Simulation summary

Calculations on cubic Ca₂AuAs (Fm-3m) with DFT-PBE yield an average volume per atom of 24.0 Å³ per atom.
Calculations on trigonal Sr₃ZnNb₂O₉ (P-3m1) with DFT-r2SCAN yield a net magnetic moment μ of 0.00 μB/atom.
Calculations on γ-TiAl (at 2 GPa) with DFT-r2SCAN yield a density of electronic states g(E) within roughly 0.2 eV on either side of the Fermi level of 0.788 states/eV per atom, an average vF of 4.124 10⁵ m/s, a free-carrier plasma energy averaged over all directions of 5.038 eV, an in-plane Drude plasma frequency of 5.226 eV, a Drude ħω_p (c-axis component) of 4.639 eV and a ρ × λ (directional average) of 9.037 10⁻¹⁶ Ω m².
With DFT-r2SCAN, we obtain for ScMgRhPt (P42/mmc) an average volume per atom of 16.1 Å³ per atom.
Calculations on monoclinic Zn₃(BO₃)₂ with DFT-r2SCAN yield an average volume per atom of 10.7 Å³ per atom. As measured, it has a volume of 11.16 Å³/atom (diffraction).
Calculations on a 2D sheet of monoclinic WMoS₂Se₂ (Pm) (number of layers: 2) with PBE+D3(BJ) yield a cleaving energy of 0.57 J/m².
With r2SCAN, for the best-conducting or the mean polarisation, we obtain for tetragonal BaMoN₂ (P4/nmm) (remark: above a zero of ε1 at 0.55 eV that is too damped to count) a lowest plasmon energy ħω_p (highest-conductivity or averaged polarization) of 12.06 eV.
Calculations on the (10-10) surface plane of trigonal TiMoN₂ (P-3m1) (9.9 Å thin film) with vdW-DF-cx yield a WF of 4.09 eV.
With PBEsol+DMFT at 600 K with J = 0.65 eV, we obtain for infinite-layer SrFeO₂ (j: 0.65, double counting: following, kelvin: 600) a smaller of the magnetic-ion shares of the valence and conduction band edge states in DMFT, taken as 0 when no gap exists or a wide band sets it of 60 %.
With PBE+D3(BJ), we obtain for orthorhombic AlB₃N₃Sb (Pmm2) a formation energy per atom of -0.14 eV atom⁻¹.
Calculations on orthorhombic HfNF (Pbcm) with DFT-r2SCAN yield a density ρ of 9.35 g/cm^3, an energy above the lowest-energy combination of other phases of -54 meV atom⁻¹ and a cohesive energy of the solid of 6.86 eV atom⁻¹.
Calculations on α-SnS (Pnma) with r2SCAN with independent particles and vdW-DF3-opt2's gap yield a high-frequency dielectric constant ε∞ in the independent-particle approximation of 15.04 and a spread of the absorption onset energy E_onset between polarisations of 0.29 eV. Experimentally, it has an electronic permittivity of 19 (single crystal, along b, 300 K, oscillator fit to polarised far-infrared reflectivity).